Computed values

SrPt<sub>4</sub>B<sub>4</sub> (space group I4/m, No. 87) | DFT (r2SCAN) | calculated density 12.17 g/cc | E<sub>coh</sub> 5.95 eV/atom | DOS(E<sub>F</sub>) 0.20 per eV per atom
Ba<sub>4</sub>PdPt<sub>3</sub> (space group P-3m1, No. 164) | DFT (r2SCAN) | net magnetic moment μ 0.00 μ_B/atom
α-GeTe (space group R3m), +2% biaxial strain in the (0001) plane, other dimensions held | rSCAN | strain energy E<sub>s</sub> 7.454 meV atom⁻¹ | average in-plane normal stress (+ tensile, − compressive) 2.048 GPa
ZrN (space group Fm-3m, No. 225), in the TiN lattice | rev-vdW-DF2 | density of states N(E) averaged over approximately E<sub>F</sub> ± 0.2 eV 0.261 states/eV per atom | mean Fermi velocity ⟨v<sub>F</sub>⟩ 12.13 10⁵ m/s | direction-averaged Drude plasma frequency 10.38 eV | ⟨ρλ⟩ (orientational average) 5.679 10⁻¹⁶ Ω m²
ZrSeS<sub>2</sub> (space group P2<sub>1</sub>/m, No. 11) | rev-vdW-DF2 | calculated density 4.53 g/cc | energy relative to the most stable decomposition products -8 meV atom⁻¹
rock salt AgBr | PBE+D3(BJ) | cell volume per atom 23.8 Å3/atom [experiment: volume 24.04 Å³/atom (diffraction)]
graphite (C) (space group P6<sub>3</sub>/mmc, No. 194), under biaxial strain of +0.5% in the (0001) plane | optB88-vdW | strain energy E<sub>s</sub> 1.497 meV atom⁻¹ | average in-plane normal stress (+ tensile, − compressive) 6.023 GPa
Sr<sub>3</sub>Bi<sub>2</sub>Si<sub>3</sub>O<sub>12</sub> (space group P-3, No. 147) | HSEsol | calculated minimum vertical gap between the valence and conduction bands 4.64 eV | calculated E<sub>g</sub> (with SOC) 4.09 eV | calculated density 5.40 g/cc | energy relative to the most stable decomposition products 49 meV atom⁻¹
tetragonal PbTiO<sub>3</sub> | r2SCAN+rVV10 | calculated band gap E<sub>g</sub> 2.06 eV
Ti3Al (space group Fm-3m) | DFT (r2SCAN) | calculated density 4.20 g/cc | energy relative to the most stable decomposition products 69 meV atom⁻¹ | E<sub>coh</sub> 4.63 eV/atom | DOS(E<sub>F</sub>) 0.84 per eV per atom [experiment: Ti3Al (P63/mmc): density 4.2 g/cm³]
Cr<sub>5</sub>F<sub>13</sub> (space group C2/m, No. 12) | r2SCAN+U | cell volume per atom 12.8 Å3/atom
BaAlSiH (space group P3m1, No. 156) | DFT (PBEsol) | lattice constant a 4.299 Å | length of lattice vector c 5.073 Å | calculated density 3.955 g/cc | mean nearest-neighbour distance 2.140 Å | average distance between Si and its 3 nearest neighbours 2.512 Å [experiment: a = 4.309 Å (powder)]
TiAgAl<sub>2</sub> (space group P-6m2, No. 187) | DFT (r2SCAN) (remark: without LO-TO splitting) | highest-frequency Γ mode without LO–TO splitting 334 1/cm
Fe<sub>2</sub>O(SO<sub>4</sub>)<sub>2</sub>(OH)·H<sub>2</sub>O (space group P1, No. 1) | r2SCAN+U | calculated density 2.74 g/cc | energy relative to the most stable decomposition products 111 meV atom⁻¹
ZnTe (space group R3m, No. 160) | hybrid DFT (HSE06) | calculated minimum vertical gap between the valence and conduction bands 2.25 eV [experiment: ZnTe (F-43m): band gap 2.39 eV (2 K)]
C14 TiMn<sub>2</sub>, non-spin-polarized | DFT (r2SCAN) | formation energy 0.02 eV/atom [experiment: TiMn2 (P63/mmc): formation enthalpy -87 kJ/mol (at 298 K, by drop calorimetry)]
Ca3Au5 (space group P-62m), wavelength: 633, thickness: 10 | PBEsol, for the best-conducting or the mean polarisation (remark: above a zero of ε1 at 3.10 eV that is too damped to count) | lowest plasmon excitation energy (polarization-averaged or polarized along the best-conducting direction) 9.83 eV
gamma-InSe (space group R3m), sheet, 3 layers | DFT-LDA | cleaving energy 0.17 J/m^2
PbV<sub>3</sub>O<sub>6</sub>(PO<sub>4</sub>) (space group P1, No. 1) | r2SCAN+U | calculated minimum vertical gap between the valence and conduction bands 1.03 eV
In (space group P6<sub>3</sub>/mmc, No. 194), (0001) slab, 13.6 Å thick film | DFT-LDA | E<sub>surf</sub> 0.50 J/m^2 [experiment: In (I4/mmm): mean surface energy 0.63 J/m² (generally measured just below the melting point)]
HfZrTi<sub>2</sub>Se<sub>8</sub> (space group Pmm2, No. 25), indium at the titanium position (In<sub>Ti</sub>) (site 1 of 2), 1-in-4 replacement | revPBE | calculated highest occupied to lowest unoccupied eigenvalue gap 0.000 eV
thortveitite-type Mn2P2O7 (space group C2/m) | r2SCAN+rVV10 | calculated density 3.78 g/cc | E<sub>coh</sub> 5.47 eV/atom [experiment: density 3.707 g/cm³ (298 K)]
TaNbC<sub>2</sub> (space group P-6m2, No. 187) | DFT (r2SCAN) | softest optical mode frequency at q = 0 (negative if unstable) 105.6 1/cm
YIrP (space group Pnma) | DFT (r2SCAN) | solar absorptivity of a planar surface 55 % | localised surface plasmon Q factor (−ε<sub>1</sub>/ε<sub>2</sub>) for 633 nm light 0.00 | R(633 nm) 46 % | visible light transmittance of a film 10 nm thick 31 % | reflectance difference between polarizations at 633 nm 4 points
Cs<sub>3</sub>CoCl<sub>6</sub> (space group Fm-3m, No. 225) | r2SCAN+rVV10 | calculated band gap E<sub>g</sub> 2.11 eV
K<sub>2</sub>Ti<sub>2</sub>O<sub>5</sub> (space group P4/nmm, No. 129) | DFT (r2SCAN) | formation energy -2.86 eV/atom
ZrTiN (space group Pmn2<sub>1</sub>, No. 31) | DFT (PBEsol) | softest optical mode frequency at q = 0 (negative if unstable) 61.08 1/cm | electron-phonon mass enhancement parameter λ 0.373 | electron mean free path λ (300 K) 5.325 nm
ZnTeO<sub>3</sub> (space group Pnma, No. 62) | DFT (r2SCAN) | cell volume per atom 12.2 Å3/atom [experiment: ZnTeO3 (Pbca): volume 14.46 Å³/atom (diffraction)]
Li2CN2 (space group I4/mmm), +1% uniaxial strain along [001] | DFT (PBEsol) | lattice constant a 3.641 Å | length of lattice vector c 8.781 Å | calculated density 1.538 g/cc | mean nearest-neighbour distance 1.565 Å | shortest center-to-vertex distance in the Li coordination polyhedron 2.058 Å | distance from Li to its farthest first-shell neighbor 2.058 Å [experiment: unstrained Li2CN2 (I4/mmm): a = 3.687, c = 8.668 Å (diffraction); unstrained Li2CN2 (tetragonal, I4/mmm): density 1.51 g/cm³]
WP2 (space group Cmc21) | hybrid DFT (HSE06) | calculated band gap E<sub>g</sub> 0.00 eV [experiment: band gap 0 eV (a metal, no gap)]
NiIr3 (space group P4/mmm) | DFT (r2SCAN) | θ<sub>D</sub>^el 436.4 K
MgGaI<sub>3</sub> (space group R-3, No. 148) | optB86b-vdW | formation energy -0.75 eV/atom